NaSr3Sb2H (space group Immm)
functional: DFT-HSE06
computed band gap: 1.48 eV

Ti5Au7 (space group C2/m)
functional: DFT-PBEsol
computed band gap: 0.00 eV

ZnAg3 (space group Pm-3m)
functional: rVV10
computed band gap: 0.00 eV

ZrPdIn2 (space group Cmcm)
functional: DFT-r2SCAN
computed band gap: 0.00 eV

Au8Zn2Sn (space group C2/m)
functional: DFT-HSE06
computed band gap: 0.00 eV

CaC2-type yttrium dicarbide, +3.6% shear strain between [100] and [001]
functional: HISS
computed band gap: 0.00 eV
expt.: unstrained YC2 (I4/mmm): band gap 0 eV (a metal, no gap)

ordered CdSn0.5Si0.5P2 (space group I-4)
functional: DFT-HSE06
computed band gap: 1.98 eV

SrCu2Si2 (space group I4/mmm), (100) slab, 6.2 Å film
functional: DFT-HSE06
computed band gap: 0.00 eV

niobium metal (space group Cccm), (001) slab, 14.4 Å film
functional: HSE12s+SOC
computed band gap: 0.00 eV
expt.: bulk Nb (phase not stated): band gap 0 eV (a metal, no gap)

Mn3FeP4 (space group Pm)
functional: DFT-HSE06
computed band gap: 0.00 eV

LaGdBi14Te16Se16 (space group P1)
functional: DFT-HSE06
computed band gap: 0.35 eV

americium disulfide (space group P2_1/m)
functional: HISS
remark: not the ground state
computed band gap: 0.00 eV

CuIrTeO6 (space group P-31c)
functional: DFT-r2SCAN
computed band gap: 0.00 eV

GaPbBi2 (space group Fm-3m)
functional: HSE12s+SOC
computed band gap: 0.00 eV

Cs2PtHgH6 (space group P-3m1)
functional: DFT-r2SCAN
computed band gap: 2.82 eV

LiCaBiN2 (space group Pmmm)
functional: DFT-r2SCAN
computed band gap: 0.00 eV

CaCd2GeSi (space group I4mm), on the lattice of CaAg2GeSi
functional: DFT-r2SCAN
computed band gap: 0.00 eV

Ni2B (space group I4/mcm), -1.2% uniaxial strain along [001]
functional: HISS
computed band gap: 0.00 eV
expt.: unstrained Ni2B (I4/mcm): band gap 0 eV (metallic, no gap)

CdMg5Se6 (space group P3m1)
functional: DFT-HSE06
computed band gap: 2.72 eV

Au5Zn2 (space group C2/c), (100) slab, 12.7 Å film
functional: DFT-HSE06
computed band gap: 0.00 eV

Rb2VI5Br (space group I4mm)
functional: DFT-HSE06
computed band gap: 1.01 eV

Sr3Ga3Ge2TaO14 (space group P321), +3% biaxial strain in the (0001) plane, other dimensions held
functional: DD-r2SCANH
computed band gap: 6.65 eV

elpasolite-type (NH4)2NaAlF6
functional: DFT-HSE06
computed band gap: 9.07 eV

InWN3 (space group R3c), on the lattice of YWN3
functional: DD-r2SCANH
computed band gap: 2.13 eV